At the r2SCAN with HSE06 band edges level, a F(O) center in β-VAgO₃ in Cm, No. 8 (at (0.29, 0, 0.62), Wyckoff 2a) (remark: further charges may be stable) shows an emission FWHM at 300 K for hole capture in charge state 0 of 0.51 eV. At the r2SCAN+rVV10 level, the (210) surface of cubic ordered In₀.₂₅Ga₀.₇₅Sb in P4̄3m, No. 215 (outermost layer half a layer of InGa, subsurface Sb) shows a specific surface energy of 0.85 J m-2. At the r²SCAN level, rhombohedral Al₂S₃ in R3̄c, No. 167 shows an effective mass of electrons in the (001) plane of 0.56 mₑ and an electron m* (∥ c) of 0.39 mₑ. According to HSE, the W(Hf)-Sc(Hf) complex in ordered Hf₀.₅Zr₀.₅O₂ in Pc, No. 7 (alloy in an ordered configuration) has a metastable trap level Et − Ev (-2/-3) of 5.15 eV and a metastable trap depth Ec − Et (-2/-3) of 0.44 eV. At the r²SCAN level, trigonal Ni₂YLaP₂ in P3̄m1, No. 164 shows an occupation n_5d per La atom of 2.2, an occupation n_4f per La atom of 0.2, a mean energy of the filled lanthanum 4f states measured from the Fermi level of -2.00 eV, an occupation n_4d per Y atom of 2.1, an occupation n_3d per Ni atom of 8.9 and a mean energy of the filled nickel 3d states measured from the Fermi level of -1.98 eV. According to r²SCAN, monoclinic ordered Na₁.₅Li₀.₅HfO₃ in C2/m, No. 12 has a Bader partial charge averaged over Na sites of 0.87 e, a Bader partial charge averaged over Li sites of 0.91 e, a Bader partial charge averaged over Hf sites of 2.63 e and a Bader partial charge averaged over O sites of -1.46 e. At the r²SCAN level, monoclinic V₁₆SiC₄ in C2/m, No. 12 shows a plasma frequency of 2.07 eV, a √⟨v_F²⟩ of 1.70 ×10⁵ m/s, a bulk resistivity × electron mean free path of 21.5 ×10⁻¹⁶ Ω m², a lowest Drude plasma frequency of 1.86 eV, a largest principal plasma frequency of 2.42 eV and a ρλ along the most favorable axis of 16.7 ×10⁻¹⁶ Ω m². According to HSE, Si substituting for P (site 4 of 7) in In3Ga4P7 in R3m (4.76% Si) has a calculated width of the largest electronic gap close to EF of 1.450 eV and a calculated highest occupied to lowest unoccupied eigenvalue gap of 0.000 eV. At the HSE06 with r2SCAN's spin-orbit shift level, a bilayer with GaS on top of SbI₃ shows a calculated energy gap of the bottom layer of 2.416 eV and a calculated energy gap of the top layer of 3.297 eV. According to RPBE, SrMnGe in P4/nmm (compare: elements) has a volume calculated with the RPBE functional of 24.93 Å³ per atom, an E_form (GGA-RPBE) of -0.376 eV atom⁻¹ and a highest RPBE on-site magnetic moment of 3.68 Bohr magnetons. As measured, it has a volume of 24.26 Å³/atom (diffraction). At the r²SCAN level, Mg5VRh6 in Cmmm shows a Bader partial charge averaged over Mg sites of 1.59 e, a Bader partial charge averaged over V sites of 1.23 e and a Bader partial charge averaged over Rh sites of -1.53 e. According to revTPSS, V4CN in C2/m has a D(E) averaged from about 0.2 eV below to about 0.2 eV above EF of 0.558 states/eV per atom.